{"formula": "Zn2VN3 (zinc vanadium nitride)", "sg": "Cmc21, no. 36", "xc": "HSE06", "calculated Eg [eV]": 2.4, "measured": "Zn2VN3 (alloy, P63mc): band gap = 2.15 eV (film, optical transmittance edge)"}
{"formula": "Rb2PoCl6", "sg": "I4/m, no. 87", "xc": "SG4", "calculated Eg [eV]": 3.5}
{"formula": "Ni-Sn compound Ni3Sn4", "sg": "C2/m, no. 12", "case": "+3.6% [010]/[100] shear strain", "xc": "GAM", "calculated Eg [eV]": 0.0, "measured": "unstrained Ni3Sn4 (C2/m): band gap = 0 eV (metallic, no gap)"}
{"formula": "LuBi(BO3)2", "sg": "R-3", "xc": "HSE06", "calculated Eg [eV]": 5.2}
{"formula": "Zr3BN5", "sg": "Pbam, no. 55", "xc": "r2SCAN", "calculated Eg [eV]": 1.0}
{"formula": "Nb2MoWSe8 (niobium molybdenum tungsten selenide)", "sg": "Pm, no. 6", "case": "under biaxial strain of +2% in the (001) plane, other dimensions fixed", "xc": "rSCAN", "calculated Eg [eV]": 0.0}
{"formula": "Y3Cu3Sb4", "sg": "I-43d", "xc": "HSE06", "calculated Eg [eV]": 0.6}
{"formula": "tin ditelluride", "sg": "P63mc, no. 186", "xc": "PBEsol", "calculated Eg [eV]": 0.0}